DFT results

FeCo8 (I4/mmm), -2% strain applied along the [100] axis by PET-OMat-S (machine-learned potential) -> volume 10.9 Å³/atom
Ti4AgAl3 (I4/mmm) by r²SCAN+D3(BJ)-ATM -> volume 16.0 Å³/atom
Pd3MnS4 (P42/m) by r²SCAN -> volume 17.7 Å³/atom
Nb5IrPt4 (P4/mmm) by r²SCAN -> volume 16.1 Å³/atom
Zr4CN2 (I-4m2) by HSEsol -> volume 13.8 Å³/atom
Sr2CuO2F2 (I4/mmm) by HSE -> volume 14.4 Å³/atom
C8H4CuN2O4 (Pnma) by r²SCAN+rVV10 -> volume 9.8 Å³/atom
zinc-blende CdS (F-43m) by HSE06+D3 -> volume 24.5 Å³/atom; vs observed: volume 24.81 Å³/atom (diffraction)
GaNbO4 (I-4m2) by r²SCAN -> volume 12.2 Å³/atom; vs observed: GaNbO4 (C2): volume 12.59 Å³/atom (diffraction)
hcp Co by LDA -> volume 10.1 Å³/atom; vs observed: volume 11.07 Å³/atom (diffraction)
LaRhAl6 (P4/mmm) by r²SCAN -> volume 19.3 Å³/atom
ordered Cs0.5Na0.5H (R3m) by mBEEF -> volume 23.2 Å³/atom
Cr2IrB2 (Immm) by r²SCAN -> volume 10.6 Å³/atom
Li2In2GeSe6 (Cc) by HSEsol -> volume 25.5 Å³/atom; vs observed: volume 25.68 Å³/atom (296 K, diffraction)
LiFeI4 (I-4) by PET-OMat-S (machine-learned potential) -> volume 43.3 Å³/atom
MoMnFeZn (F-43m) by TM -> volume 12.3 Å³/atom
SnSi7 (P3m1), +1.2% biaxial strain in the (0001) plane by LDA -> volume 21.7 Å³/atom
Y3Ga5 (Cmcm) by r²SCAN -> volume 21.1 Å³/atom
La2CoNi (R3m) by r²SCAN+rVV10 -> volume 25.5 Å³/atom
Al2B3N5 (I-4m2), P = 2.5 GPa by SCAN -> volume 7.5 Å³/atom
Ti2ZnC (P63/mmc) by r²SCAN -> volume 13.7 Å³/atom
YSbO3 (R3m) by vdW-DF-C09 -> volume 17.4 Å³/atom
δ′-LiAl3 (Pm-3m) by r²SCAN -> volume 16.0 Å³/atom
NiV2Se4 (C2/m) by r²SCAN+rVV10 -> volume 18.4 Å³/atom; vs observed: volume 17.41 Å³/atom (diffraction)